{"formula": "PdNiAuIn", "sg": "Pmmm", "case": "biaxially strained by -3% in the (001) plane", "xc": "DFT (PBEsol)", "remark": "without LO-TO splitting", "maximum zone-center phonon frequency (no LO-TO splitting) [1/cm]": 225}
{"formula": "Ga4NAs3", "sg": "Pmm2", "xc": "hybrid DFT (HSE06)", "remark": "without LO-TO splitting", "maximum zone-center phonon frequency (no LO-TO splitting) [1/cm]": 555}
{"formula": "InSbO3", "sg": "R3m", "case": "at 4.5 GPa", "xc": "DFT (r2SCAN)", "remark": "without LO-TO splitting", "maximum zone-center phonon frequency (no LO-TO splitting) [1/cm]": 717}
{"formula": "PtZn2Ge", "sg": "P6_3/mmc", "xc": "DFT (PBEsol)", "remark": "without LO-TO splitting", "maximum zone-center phonon frequency (no LO-TO splitting) [1/cm]": 218}
{"formula": "ordered ZrIn0.5Al0.5", "sg": "P4/mmm", "case": "biaxially strained by -1% in the (100) plane", "xc": "DFT (LDA)", "remark": "without LO-TO splitting", "maximum zone-center phonon frequency (no LO-TO splitting) [1/cm]": 322}
{"formula": "KSrP", "sg": "R-3m", "xc": "DFT (r2SCAN)", "remark": "without LO-TO splitting", "maximum zone-center phonon frequency (no LO-TO splitting) [1/cm]": 252}
{"formula": "ZrTaSnSe6", "sg": "P3m1", "xc": "r2SCAN+D3(BJ)", "remark": "without LO-TO splitting", "maximum zone-center phonon frequency (no LO-TO splitting) [1/cm]": 276}
{"formula": "ordered InAs0.6Sb0.4", "sg": "I-4m2", "xc": "DFT (PBEsol)", "remark": "without LO-TO splitting", "maximum zone-center phonon frequency (no LO-TO splitting) [1/cm]": 208}
{"formula": "Ti2Cu3", "sg": "P4/nmm", "xc": "DFT (r2SCAN)", "remark": "has imaginary modes; without LO-TO splitting", "maximum zone-center phonon frequency (no LO-TO splitting) [1/cm]": 322}
{"formula": "BiFeSbO6", "sg": "P312", "xc": "r2SCAN+U", "remark": "without LO-TO splitting", "maximum zone-center phonon frequency (no LO-TO splitting) [1/cm]": 638}
{"formula": "Sr3Cu2O4F2", "sg": "I4/mmm", "xc": "DFT (r2SCAN)", "remark": "without LO-TO splitting", "maximum zone-center phonon frequency (no LO-TO splitting) [1/cm]": 574}
{"formula": "In2Ga2S3Se", "sg": "R3m", "case": "ε_biax = +2% in the (0001) plane, all other strains zero", "xc": "rVV10", "remark": "without LO-TO splitting", "maximum zone-center phonon frequency (no LO-TO splitting) [1/cm]": 286}
{"formula": "InGa3P2Sb2", "sg": "P-4m2", "case": "-1% biaxial strain in the (001) plane", "xc": "DFT (PBEsol)", "remark": "without LO-TO splitting", "maximum zone-center phonon frequency (no LO-TO splitting) [1/cm]": 325}
{"formula": "FeB", "sg": "P-6m2", "case": "biaxially strained by +2.25% in the (11-20) plane", "xc": "PET-OMAD-S (machine-learned potential)", "remark": "without LO-TO splitting", "maximum zone-center phonon frequency (no LO-TO splitting) [1/cm]": 634}
{"formula": "In2Al4N5P", "sg": "P3m1", "case": "on the lattice of Ga2Al4N5P", "xc": "PET-OMat-S (machine-learned potential)", "remark": "without LO-TO splitting", "maximum zone-center phonon frequency (no LO-TO splitting) [1/cm]": 859}
{"formula": "ZrSe2Br2", "sg": "C2/m", "case": "biaxially strained by -2.4% in the (001) plane", "xc": "r2SCAN+D3(BJ)", "remark": "without LO-TO splitting", "maximum zone-center phonon frequency (no LO-TO splitting) [1/cm]": 326}
{"formula": "ZrSn2O6", "sg": "P-31m", "xc": "vdW-DF3-opt1", "remark": "without LO-TO splitting", "maximum zone-center phonon frequency (no LO-TO splitting) [1/cm]": 696}
{"formula": "MgGaTlSe2Te2", "sg": "C2", "case": "+1.5% shear strain between [001] and [010]", "xc": "DFT (PBEsol)", "remark": "without LO-TO splitting", "maximum zone-center phonon frequency (no LO-TO splitting) [1/cm]": 256}
{"formula": "SnBiO2Br", "sg": "I4mm", "xc": "rev-vdW-DF2", "remark": "without LO-TO splitting", "maximum zone-center phonon frequency (no LO-TO splitting) [1/cm]": 412}
{"formula": "wurtzite InN", "sg": "P63mc", "case": "+4.5% shear strain between [1-100] and [0001]", "xc": "DFT (PBEsol)", "remark": "without LO-TO splitting", "maximum zone-center phonon frequency (no LO-TO splitting) [1/cm]": 559, "measured": "InN (F-43m): highest zone-centre phonon = 457 cm⁻¹ (film, Raman scattering)"}
{"formula": "V3Cu2", "sg": "I4/mmm", "case": "at 6 GPa", "xc": "PET-MAD-S 1.6 (machine-learned potential)", "remark": "without LO-TO splitting", "maximum zone-center phonon frequency (no LO-TO splitting) [1/cm]": 331}
{"formula": "TiIn3", "sg": "I4/mmm", "xc": "HISS", "remark": "without LO-TO splitting", "maximum zone-center phonon frequency (no LO-TO splitting) [1/cm]": 209}
{"formula": "Cd2SnSSe2", "sg": "P3m1", "xc": "DFT (PBEsol)", "remark": "without LO-TO splitting", "maximum zone-center phonon frequency (no LO-TO splitting) [1/cm]": 222}
{"formula": "Sn3Ge2Si3", "sg": "P3m1", "case": "at 1.5 GPa", "xc": "PET-OMat-S (machine-learned potential)", "remark": "without LO-TO splitting", "maximum zone-center phonon frequency (no LO-TO splitting) [1/cm]": 366}
{"formula": "Li2FeF5", "sg": "C2/c", "xc": "r2SCAN+U", "remark": "without LO-TO splitting", "maximum zone-center phonon frequency (no LO-TO splitting) [1/cm]": 569}
{"formula": "Sr2PdCu", "sg": "R3m", "case": "ε_biax = -3% in the (11-20) plane, all other strains zero", "xc": "CHGNet 0.3.0 (machine-learned potential)", "remark": "without LO-TO splitting", "maximum zone-center phonon frequency (no LO-TO splitting) [1/cm]": 167}
{"formula": "BiAuOTe", "sg": "P4/nmm", "xc": "DFT (r2SCAN)", "remark": "has imaginary modes; without LO-TO splitting", "maximum zone-center phonon frequency (no LO-TO splitting) [1/cm]": 361}
{"formula": "NiAs-type TiS", "case": "biaxially strained by -1.6% in the (10-10) plane", "xc": "DFT (LDA)", "remark": "without LO-TO splitting", "maximum zone-center phonon frequency (no LO-TO splitting) [1/cm]": 388}
{"formula": "SrMoF5", "sg": "C2/c", "xc": "r2SCAN+U", "remark": "without LO-TO splitting", "maximum zone-center phonon frequency (no LO-TO splitting) [1/cm]": 580}
{"formula": "SrP2", "sg": "P2_1/c", "xc": "DFT (r2SCAN)", "remark": "without LO-TO splitting", "maximum zone-center phonon frequency (no LO-TO splitting) [1/cm]": 428}
{"formula": "TaNb2Rh3", "sg": "P4/mmm", "xc": "MACE-MPA-0 (machine-learned potential)", "remark": "without LO-TO splitting", "maximum zone-center phonon frequency (no LO-TO splitting) [1/cm]": 193}
{"formula": "TaNi5", "sg": "F-43m", "xc": "DFT (LDA)", "remark": "without LO-TO splitting", "maximum zone-center phonon frequency (no LO-TO splitting) [1/cm]": 482}